Computed values

crystal; symmetry; system; method; remark; result; expt.
bridgmanite (MgSiO3); Pnma; -; DFT (r2SCAN); -; "density 4.10 g/cm³; energy above competing phases 201 meV/atom; cohesive energy 5.85 eV/atom"; density 4.107 g/cm³ (perovskite, orthorhombic Pbnm, from unit cell)
rhombohedral BaGeF6 (barium hexafluorogermanate); R-3m; Al at the Ge position; r2SCAN with HSE06 band edges; further charges may be stable; "unpaired electrons (charge 0) 1; unpaired electrons (charge -1) 0.00"; -
V2WRu9; R3m; -; DFT (r2SCAN); metallic, and in good metals electrons carry most of the heat; "bulk over shear modulus 2.18; longitudinal sound speed 6.34 km/s; transverse sound speed 3.39 km/s; mean sound speed 3.78 km/s; Debye temperature 471 K; minimum lattice thermal conductivity 1.3 W/(m K)"; -
Nb2BSe; P63/mmc; -; DFT (r2SCAN); -; "width of the hyperbolic range of photon energy 0.00 eV; chroma C* 6; lightness L* 70; redness a* 6; yellowness b* 0.0; least plasma energy over polarisations 3.88 eV"; -
tetragonal scheelite BiVO4; I41/a; F on O's site, in the growth that favours it most; r2SCAN with HSE06 band edges; further charges may be stable; "formation energy with Fermi level at valence band top (charge +1) -1.80 eV; formation energy with Fermi level at valence band top (charge 0) 0.39 eV"; -
triclinic C16H16N2O4; P-1; -; r2SCAN+rVV10; -; mean electron mass 2.60 m_e; -
monoclinic PdSe2O5; C2/c; native Pd interstitial; r2SCAN+rVV10 with HSE06 band edges; -; "unpaired electrons (charge +1) 1; unpaired electrons (charge 0) 0.00"; -
trigonal NaPbGaF6; P312; -; DFT (r2SCAN); -; calculated band gap 5.32 eV; -
Tl-2201 (Tl-2201); I4/mmm; -; DFT (r2SCAN); -; bulk modulus 83 GPa; -
SrGaSn5; C2/m; -; DFT (r2SCAN); -; energy of formation -0.18 eV/atom; -
L10 CoPt; P4/mmm; -; DFT-LDA; -; "density of states within about 0.4 eV of the Fermi level 1.278 states/eV per atom; spin polarisation near the Fermi level -53.04 %; largest spin moment on one atom 1.804 μB"; ordered moment 1.7 μB (for Co, on a powder)
MgCr2O6; Amm2; -; r2SCAN+U shifted to the HSE06 gap; -; "refractive index at long wavelengths 1.94; electronic permittivity 3.77; refractive index at 589 nm 2.01; birefringence at long wavelengths 0.247; birefringence at 589 nm 0.273; Abbe number 19"; -
hexagonal Ba6Sn2Ge; P-62m; -; DFT (r2SCAN); -; "interband ε2 (3 eV) 11; interband ε2 (5 eV) 4.1"; -
SrB4O7; Pmn21; -; DFT (r2SCAN); -; "electron density of states mass 1.4 m_e; effective density of conduction states at 300 K 4.1e+19 per cm³; distance to the next conduction band 0.27 eV; hole mass 5.2 m_e; hole density of states mass 10 m_e; effective density of valence states at 300 K 8.4e+20 per cm³"; -
GdY3(PO4)4; Cm; -; DFT (r2SCAN); -; "nearest neighbours (P–O) 1.54 Å; nearest neighbours (Y–O) 2.31 Å; nearest neighbours (Gd–O) 2.33 Å"; -
tetragonal La2RhIrB2N2; P-4m2; -; DFT (r2SCAN); -; "nearest neighbours (B–N) 1.48 Å; nearest neighbours (Ir–B) 2.22 Å; nearest neighbours (Rh–B) 2.22 Å; nearest neighbours (La–N) 2.50 Å"; -